- Ba<sub>2</sub>OS [Pmn2<sub>1</sub>]: r2SCAN and r2SCAN+rVV10 refractive index for polarisation parallel to the a-axis 2.060, refractive index n<sub>b</sub> (E ∥ b) 2.072, n<sub>c</sub> 2.070
- CoRh<sub>3</sub>Pt<sub>2</sub> [C2/m]: r2SCAN meta-GGA net spin moment 0.00 μB/atom
- gamma-CaSO<sub>4</sub> [P6<sub>4</sub>22], at a temperature of 300 K: r2SCAN meta-GGA phonon thermal conductivity along the a axis 2.2 W m-1 K-1, κ<sub>lat</sub> (b axis) 2.2 W m-1 K-1; vs expt.: CaSO4 (anhydrite, Cmcm): thermal conductivity = 4.76 W/(m K) (polycrystal, 298 K)
- RbFe2Br8 [C2/m]: r2SCAN+U+rVV10 net spin moment 0.00 μB/atom
- TiIrPt (11-20) [P6<sub>3</sub>/mmc], t<sub>film</sub> = 8.7 Å: r2SCAN+D3(BJ)-ATM+SOC vacuum work function 4.97 eV
- ilmenite-type ZnSiO3 [R-3], -1% biaxial strain in the (10-10) plane: rigid-ion Morse (force field) atomic volume 8.9 Å³/atom; vs expt.: unstrained ZnSiO3 (C2/c): volume = 11.05 Å³/atom (diffraction)
- ordered Fe<sub>3</sub>Ge<sub>0.5</sub>Si<sub>0.5</sub> [P-6m2]: r2SCAN meta-GGA E<sub>form</sub> -0.09 eV atom⁻¹
- MgHg2SeTe2 [Cm]: PBEsol+D3 theoretical band gap 0.00 eV
- Au2P3 [C2/m], holes: HSE06 + spin-orbit coupling peak thermoelectric power factor per relaxation time at 600 K for a thermopower magnitude of 100 μV/K or more 21 ×10¹⁰ W/(m K² s)
- CuSc6S4 [Cmcm]: r2SCAN meta-GGA average QTAIM atomic volume of Cu 32.1 Å³, average QTAIM atomic volume of Sc 12.4 Å³, average QTAIM atomic volume of S 24.4 Å³
- SrNiRuO<sub>6</sub> [C2]: r2SCAN+U net spin moment 0.22 μB/atom
- ilmenite-type CuVO<sub>3</sub> [R-3]: r2SCAN meta-GGA VBM shift per unit temperature at 300 K excluding lattice expansion 0.13 meV/K, fixed-lattice zero-point renormalisation of the valence band edge 57 meV, VB edge energy shift ΔE<sub>v</sub> at 300 K excluding lattice expansion 80 meV
- CaFeHf<sub>2</sub>N<sub>4</sub> [Cmcm]: r2SCAN meta-GGA net spin moment 0.00 μB/atom
- Mo<sub>3</sub>Ga (111)/Ba<sub>4</sub>Ta<sub>2</sub>O<sub>9</sub> (0001) interface: r2SCAN+rVV10 (remark: this method failed a lab check: work of separation) ideal work of separation (W<sub>sep</sub>) 1.32 J/m²
- NaMoP<sub>2</sub>O<sub>7</sub> [P2<sub>1</sub>/c]: r2SCAN+U slope of E<sub>g</sub> versus pressure 19.2 meV/GPa, theoretical change in band gap per unit volumetric strain -1.28 eV, theoretical dE_g^dir/d ln V -1.38 eV, relative change in magnetic moment per unit volumetric strain, (dM/M)/(dV/V) 0.03, bulk modulus −V(∂P/∂V) 66.5 GPa
- Sm<sub>3</sub>WO<sub>6</sub>(BO<sub>3</sub>) [P6<sub>3</sub>]: r2SCAN shifted to the HSE06 gap n(0) 2.02, high-frequency dielectric constant 4.06, RI at 589 nm 2.06, long-wavelength birefringence 0.035, birefringence (λ = 589 nm) 0.040, ν<sub>d</sub> 36
- SrLa2Pd4As4 [Pmmm]: r2SCAN meta-GGA CIELAB lightness 70, a* (CIELAB colour) 2, CIE b* -2, CIELAB chroma C* 3
- GdRu<sub>3</sub>B<sub>2</sub> [P6/mmm], Mössbauer hyperfine parameters of 155Gd: r2SCAN meta-GGA Gd IS (vs. SmPd<sub>3</sub> source) 0.31 mm/s, signed quadrupole coupling constant (QCC) of Gd 11.85 mm/s, Gd-site V<sub>zz</sub> 26.9 ×10²¹ V/m², quadrupole asymmetry parameter for gadolinium 0.00
- Ba3BiN2 [Cmcm]: r2SCAN+rVV10 E<sub>form</sub> -0.90 eV atom⁻¹
- RaYBr5 [C2/c]: r2SCAN+rVV10 mean Bader effective charge Q<sub>B</sub> of Ra 1.63 e, mean Bader effective charge Q<sub>B</sub> of Y 2.11 e, mean Bader effective charge Q<sub>B</sub> of Br -0.75 e
- Mo<sub>3</sub>VS<sub>8</sub> [P-6m2], +1.5% biaxial strain parallel to (0001): vdW-DF2 atomic volume 20.6 Å³/atom
- CoCrN<sub>2</sub> [R3m]: r2SCAN meta-GGA ρλ figure of merit along the worst transport axis 33.4 ×10⁻¹⁶ Ω m², spin polarization of the current 7 %
- Cs<sub>6</sub>GaSb<sub>3</sub> (10-1) [P2<sub>1</sub>/m], Cs termination above Cs and Ga: r2SCAN+rVV10 E<sub>SS</sub> − E<sub>V</sub> (filled surface states) 0.15 eV, mean of the two principal surface stresses (tension positive) -0.1 N/m
- ordered TiGe<sub>0.125</sub>Si<sub>0.875</sub> [P-1]: r2SCAN meta-GGA elastic stiffness C44 113 GPa, elastic stiffness C55 131 GPa, elastic stiffness C66 95.6 GPa, elastic stiffness C14 0.0 GPa, elastic stiffness C15 0.0 GPa, elastic stiffness C16 22.3 GPa